Ga2PbBr4 in Cmmm
functional: r2SCAN meta-GGA
r2SCAN E_g w/o SOC: 1.49 eV

Pt2LuB in P6222
functional: r2SCAN meta-GGA
density: 15.13 g/cm^3
ΔE vs. competing phases: -80 meV per atom
energy of cohesion: 6.52 eV/atom
N(E_F): 0.18 per eV per atom

Cu2CsH3 in Cmcm
functional: r2SCAN meta-GGA
electric field gradient (EFG) V_zz at cesium nuclei: 5.20 ×10²¹ V/m²
EFG asymmetry parameter η at the Cs site: 0.98
modulus of the cesium nuclear quadrupole coupling e²Qq/h: 0.431 MHz
highest nuclear quadrupole resonance frequency of cesium: 0.083 MHz
electric field gradient (EFG) V_zz at copper nuclei: 7.48 ×10²¹ V/m²
EFG asymmetry parameter η at the Cu site: 0.96

MgAuZnGa in R3m
functional: r2SCAN meta-GGA
Bader volume averaged over Mg sites: 6.5 Å3
Bader volume averaged over Au sites: 28.4 Å3
Bader volume averaged over Zn sites: 18.7 Å3
Bader volume averaged over Ga sites: 18.9 Å3

2H-WSe2 in P63/mmc
functional: r²SCAN+D4
incompressibility: 49 GPa
expt.: bulk modulus 72 GPa

sanmartinite (WZnO4)
functional: optB88-vdW
unit-cell edge length a: 4.698 Å
b: 5.774 Å
lattice parameter c: 4.957 Å
lattice angle β: 90.62 degrees
expt.: a = 4.68, b = 5.712, c = 4.933 Å (wolframite, powder x-ray diffraction, on the paper's own axes)

I4/mcm Pt3Ge(211) on Fm-3m MgO(100)
functional: r²SCAN+rVV10 with HSE06 band edges
remark: this method failed a lab check: a barrier's change between two metals on one substrate
electron injection barrier: 3.85 eV
hole injection barrier: 2.84 eV

MnHfSi in P4/nmm
functional: r2SCAN meta-GGA
volume: 15 Å³/atom

Pt3Ba8S in R-3m
functional: r²SCAN+rVV10
formation energy per atom: -0.9 eV/atom

AlNi2Ac3O9 in P-3m1
functional: r2SCAN meta-GGA
site-averaged Ni spin moment (incl. induced contributions): 1 μB

La2CuMnSe5 in Cmc21
functional: r2SCAN meta-GGA
number of electrons in occupied 5d states per La atom: 1.8
number of electrons in occupied 4f states per La atom: 0.2
E_F-referenced center of mass of the occupied La 4f partial DOS: -1.81 eV
number of electrons in occupied 3d states per Cu atom: 9.6
E_F-referenced center of mass of the occupied Cu 3d partial DOS: -2.27 eV
number of electrons in occupied 3d states per Mn atom: 5.3

MnBa2B6O12 in R-3
functional: HSE06 hybrid DFT
theoretical minimum vertical gap between the valence and conduction bands: 5.38 eV

pyrochlore Ru2Yb2O7, (110)-oriented surface, terminated by a half layer of O, with YbRu beneath and, on the other side, terminated by a half layer of O, with YbRuO3 beneath
functional: r2SCAN meta-GGA
surface energy γ̄ (mean of top and bottom surfaces): 1.66 J/m^2
isotropic part of the mean tensile surface stress: 0.0 N/m

BiAs2S4 in P1
functional: r2SCAN meta-GGA
remark: signs depend on the cell's orientation
SHG coefficient d33: 104 pm/V
SHG coefficient d23: -39.0 pm/V
SHG coefficient d32: 28.7 pm/V
SHG coefficient d22: 26.2 pm/V
SHG coefficient d12: -18.6 pm/V
SHG coefficient d31: 18.5 pm/V

AlN in Fm-3m, -1% uniaxial strain along [110]
functional: MEAM (force field)
strain energy E_s: 1.465 meV per atom
applied uniaxial stress (σ > 0 for tension): -5.532 GPa

amorphous SiC0.806N0.972 (2.756 g/cc)
functional: r²SCAN+rVV10
remark: a learned potential made the glass
clamped-ion relative permittivity: 5.43
total static dielectric constant: 9.40

Pt4Hf2Mg2SbAs3 in C2, -2.4% biaxial strain in (001), no Poisson relaxation
functional: r2SCAN meta-GGA
strain energy E_s: 21.84 meV per atom
average of the two in-plane principal stresses (tension taken as positive): -7.882 GPa

Pd2TiZr3 in P4mm
functional: r2SCAN meta-GGA
interband contribution to ε_2 at 0.5 eV: 32
interband contribution to ε_2 at 0.75 eV: 45
interband contribution to ε_2 at 1 eV: 44
interband contribution to ε_2 at 1.25 eV: 34
interband contribution to ε_2 at 1.5 eV: 37
interband contribution to ε_2 at 2 eV: 29

ullmannite-type PdSbSe, (100)-oriented surface
functional: RPBE
specific surface energy: 0.3 J/m^2

Co3Fe13 in P4/mmm
functional: r2SCAN meta-GGA
Bader volume averaged over Fe sites: 11.4 Å3
Bader volume averaged over Co sites: 11.9 Å3

TiCoLa2O6 in P21/c
functional: r²SCAN+U
antiferromagnetic transition temperature: 14 K
magnetic transition temperature (MFA): 18 K
T_CW: -13 K
spin-wave bandwidth: 3.4 meV
maximum magnon velocity v_max: 2.0 km/s

LiRh2Si2 in P4/mbm
functional: r2SCAN meta-GGA
incompressibility: 180 GPa

CoLiRb2F6 in Immm
functional: r²SCAN+U shifted to the HSE06 gap
photon energy hν at the 10 per micron onset of direct absorption: 5.09 eV
α_dir(589 nm): 0.00 per μm
maximum theoretical PV efficiency for a 0.5-micrometer-thick absorber (direct absorption only): 0.0 %

Nb14RhSn in Cmmm
functional: r2SCAN meta-GGA
Re(ε) at 633 nm: -8.7
ε_2 at 633 nm: 26